Calculated properties

Task: estimate the r2SCAN result for cubic TiS2 (Fd-3m).
Answer: mean linear thermal expansion coefficient at 300 K 16.04 10⁻⁶/K, mean Grüneisen parameter at 300 K 1.390, heat capacity at constant pressure at 300 K 67.98 J/(mol K) and entropy at 298.15 K 77.91 J/(mol K)
In the lab, TiS2 (A (low-temperature solid), P-3m1) shows a heat capacity of 67.91 J/(mol K) (298 K). In the lab, TiS2 (C6, P-3m1) shows a linear thermal expansion coefficient of 9.6 10⁻⁶/K (along a, 298 K, Ti1+xS2, x near 0). In the lab, TiS2 (P-3m1) shows a standard entropy of 18.73 cal/(mol K) (298.16 K, includes 1.38 cal/mol/K extrapolated below 54 K, low-temperature calorimetry).

Q: What does PBEsol give for Co2AlSi3 (Pn-3m)?
A: The mean linear thermal expansion coefficient at 300 K is 8.613 10⁻⁶/K, the mean Grüneisen parameter at 300 K is 1.620, the heat capacity at constant pressure at 300 K is 132.36 J/(mol K) and the entropy at 298.15 K is 130.74 J/(mol K).

Q: What does PET-OMAD-S (machine-learned potential) give for AgIn2 (Fm-3m)?
A: The mean linear thermal expansion coefficient at 300 K is 25.02 10⁻⁶/K, the mean Grüneisen parameter at 300 K is 2.453, the heat capacity at constant pressure at 300 K is 77.46 J/(mol K) and the entropy at 298.15 K is 143.16 J/(mol K).

Task: estimate the PBEsol result for cobalt digermanide (CoGe2) (Fm-3m, #225).
Answer: mean linear thermal expansion coefficient at 300 K 12.37 10⁻⁶/K, mean Grüneisen parameter at 300 K 1.955, heat capacity at constant pressure at 300 K 72.81 J/(mol K) and entropy at 298.15 K 96.27 J/(mol K)

Q: What does PBEsol give for PtTe2 (P-3m1)?
A: The mean linear thermal expansion coefficient at 300 K is 10.02 10⁻⁶/K, the mean Grüneisen parameter at 300 K is 1.037, the heat capacity at constant pressure at 300 K is 74.04 J/(mol K) and the entropy at 298.15 K is 121.80 J/(mol K).
Measurements on PtTe2 (P-3m1) find a linear thermal expansion coefficient of 27 10⁻⁶/K (Cd(OH)2 type, powder, along c, 293 to 864 K, high-temperature X-ray diffraction), a heat capacity of 75.51 J/(mol K) (301 K) and a standard entropy of 28.92 cal/(mol K) (298 K).

Q: What does PBEsol give for B1 calcium telluride (CaTe)?
A: The mean linear thermal expansion coefficient at 300 K is 15.57 10⁻⁶/K, the mean Grüneisen parameter at 300 K is 1.477, the heat capacity at constant pressure at 300 K is 49.22 J/(mol K) and the entropy at 298.15 K is 80.78 J/(mol K).
In experiments on it, the standard entropy is 80.8 J/(mol K) (298 K).

Q: What does PET-OMAD-S (machine-learned potential) give for B2 MgSc (Pm-3m)?
A: The mean linear thermal expansion coefficient at 300 K is 16.15 10⁻⁶/K, the mean Grüneisen parameter at 300 K is 1.325, the heat capacity at constant pressure at 300 K is 47.70 J/(mol K) and the entropy at 298.15 K is 63.46 J/(mol K).

Task: estimate the r2SCAN result for GaBN2 (P-4m2, #115).
Answer: mean linear thermal expansion coefficient at 300 K 3.705 10⁻⁶/K, mean Grüneisen parameter at 300 K 1.082, heat capacity at constant pressure at 300 K 56.16 J/(mol K) and entropy at 298.15 K 39.312 J/(mol K)

Task: estimate the PBEsol result for fcc copper (Cu).
Answer: mean linear thermal expansion coefficient at 300 K 14.09 10⁻⁶/K, mean Grüneisen parameter at 300 K 2.011, heat capacity at constant pressure at 300 K 24.25 J/(mol K) and entropy at 298.15 K 31.44 J/(mol K)
When it is measured, the linear thermal expansion coefficient is 16.7 10⁻⁶/K (298 K), the Grüneisen parameter is 1.99, the heat capacity is 24.5 J/(mol K) (300 K) and the standard entropy is 33.15 J/(mol K) (native copper, 298 K).

Q: What does PET-OMAD-S (machine-learned potential) give for ordered Al0.25In0.75P (Cm, #8)?
A: The mean linear thermal expansion coefficient at 300 K is 3.829 10⁻⁶/K, the mean Grüneisen parameter at 300 K is 0.515, the heat capacity at constant pressure at 300 K is 44.50 J/(mol K) and the entropy at 298.15 K is 60.14 J/(mol K).

Task: estimate the r2SCAN result for the Ru-Rh compound RuRh (P4/mmm, #123).
Answer: mean linear thermal expansion coefficient at 300 K 7.970 10⁻⁶/K, mean Grüneisen parameter at 300 K 2.521, heat capacity at constant pressure at 300 K 49.42 J/(mol K) and entropy at 298.15 K 62.76 J/(mol K)

Q: What does PBEsol give for ordered Mg0.5Zn0.5O (P-4m2, #115)?
A: The mean linear thermal expansion coefficient at 300 K is 4.487 10⁻⁶/K, the mean Grüneisen parameter at 300 K is 0.664, the heat capacity at constant pressure at 300 K is 38.42 J/(mol K) and the entropy at 298.15 K is 37.46 J/(mol K).

Q: What does r2SCAN give for the Ni-Pd-Sn compound Ni2PdSn (P4/mmm, #123)?
A: The mean linear thermal expansion coefficient at 300 K is 12.44 10⁻⁶/K, the mean Grüneisen parameter at 300 K is 2.306, the heat capacity at constant pressure at 300 K is 98.68 J/(mol K) and the entropy at 298.15 K is 137.48 J/(mol K).

Task: estimate the PET-OMAD-S (machine-learned potential) result for ordered In0.25Ga0.75N (Cm, #8).
Answer: mean linear thermal expansion coefficient at 300 K 4.027 10⁻⁶/K, mean Grüneisen parameter at 300 K 0.805, heat capacity at constant pressure at 300 K 37.08 J/(mol K) and entropy at 298.15 K 37.42 J/(mol K)

Q: What does PBEsol give for zirconium germanate (ZrGeO4) (I41/a, #88)?
A: The mean linear thermal expansion coefficient at 300 K is 4.436 10⁻⁶/K, the mean Grüneisen parameter at 300 K is 1.021, the heat capacity at constant pressure at 300 K is 108.90 J/(mol K) and the entropy at 298.15 K is 96.48 J/(mol K).

Task: estimate the PBEsol result for CuGaO2 (C2/m).
Answer: mean linear thermal expansion coefficient at 300 K 6.575 10⁻⁶/K, mean Grüneisen parameter at 300 K 1.053, heat capacity at constant pressure at 300 K 78.24 J/(mol K) and entropy at 298.15 K 84.72 J/(mol K)
Experiment gives CuGaO2 (R-3m) a standard entropy of 83.3 J/(mol K) (298 K).

Q: What does PBEsol give for the Ti-Nb-Al compound Ti2NbAl9 (P-3m1, #164)?
A: The mean linear thermal expansion coefficient at 300 K is 11.50 10⁻⁶/K, the mean Grüneisen parameter at 300 K is 1.687, the heat capacity at constant pressure at 300 K is 274.3 J/(mol K) and the entropy at 298.15 K is 283.3 J/(mol K).

Task: estimate the r2SCAN result for α-calcium (Ca).
Answer: mean linear thermal expansion coefficient at 300 K 18.41 10⁻⁶/K, mean Grüneisen parameter at 300 K 1.032, heat capacity at constant pressure at 300 K 25.48 J/(mol K) and entropy at 298.15 K 42.26 J/(mol K)
When it is measured, the linear thermal expansion coefficient is 22.3 10⁻⁶/K (298 K, CRC Handbook value), the Grüneisen parameter is 1.1 (298 K, approximate), the heat capacity is 25 J/(mol K) (fcc) and the standard entropy is 41.6 J/(mol K) (298.15 K).

Q: What does r2SCAN give for ordered TiPtSi0.5Ge0.5 (P-4m2, #115)?
A: The mean linear thermal expansion coefficient at 300 K is 6.587 10⁻⁶/K, the mean Grüneisen parameter at 300 K is 1.577, the heat capacity at constant pressure at 300 K is 68.52 J/(mol K) and the entropy at 298.15 K is 84.18 J/(mol K).

Q: What does r2SCAN give for carbon (C) (Fd-3m, #227)?
A: The mean linear thermal expansion coefficient at 300 K is 1.035 10⁻⁶/K, the mean Grüneisen parameter at 300 K is 0.781, the heat capacity at constant pressure at 300 K is 6.110 J/(mol K) and the entropy at 298.15 K is 2.239 J/(mol K).
As measured, it has a linear thermal expansion coefficient of 1 10⁻⁶/K (diamond, 300 K, type IIa), a Grüneisen parameter of 1.1 (diamond, 298 K, from expansion), a heat capacity of 6.06 J/(mol K) (diamond, 298 K) and a standard entropy of 2.377 J/(mol K) (diamond, 298 K).

Q: What does r2SCAN give for delafossite cuprous aluminate (CuAlO2) (R-3m, #166)?
A: The mean linear thermal expansion coefficient at 300 K is 5.903 10⁻⁶/K, the mean Grüneisen parameter at 300 K is 1.112, the heat capacity at constant pressure at 300 K is 70.28 J/(mol K) and the entropy at 298.15 K is 63.72 J/(mol K).
In experiments on it, the linear thermal expansion coefficient is 4.1 10⁻⁶/K (delafossite, along c, 298 to 1273 K) and the standard entropy is 16 cal/(mol K) (298 K).

Task: estimate the r2SCAN result for Cu2GaBSe4 (I-4).
Answer: mean linear thermal expansion coefficient at 300 K 9.500 10⁻⁶/K, mean Grüneisen parameter at 300 K 1.194, heat capacity at constant pressure at 300 K 181.60 J/(mol K) and entropy at 298.15 K 253.92 J/(mol K)

Q: What does PET-OMAD-S (machine-learned potential) give for hexagonal gallium nitride (GaN)?
A: The mean linear thermal expansion coefficient at 300 K is 4.124 10⁻⁶/K, the mean Grüneisen parameter at 300 K is 0.861, the heat capacity at constant pressure at 300 K is 35.96 J/(mol K) and the entropy at 298.15 K is 33.86 J/(mol K).
Measurements on it find a linear thermal expansion coefficient of 5.59 10⁻⁶/K (hexagonal), a heat capacity of 35.4 J/(mol K) (single crystal, 298 K, DSC) and a standard entropy of 36.4 J/(mol K) (at 298 K, by low-temperature heat-capacity calorimetry).

Q: What does r2SCAN give for strontiofluorite (strontium fluoride) (SrF2) (fluorite (C1) input geometry)?
A: The mean linear thermal expansion coefficient at 300 K is 16.43 10⁻⁶/K, the mean Grüneisen parameter at 300 K is 1.614, the heat capacity at constant pressure at 300 K is 69.27 J/(mol K) and the entropy at 298.15 K is 80.37 J/(mol K).
Experimentally, it has a linear thermal expansion coefficient of 18.04 10⁻⁶/K (CaF2 structure, 298 K, X-ray camera), a Grüneisen parameter of 1.604 (fluorite, 300 K), a heat capacity of 69.9 J/(mol K) (295 K) and a standard entropy of 82.1 J/(mol K) (298 K).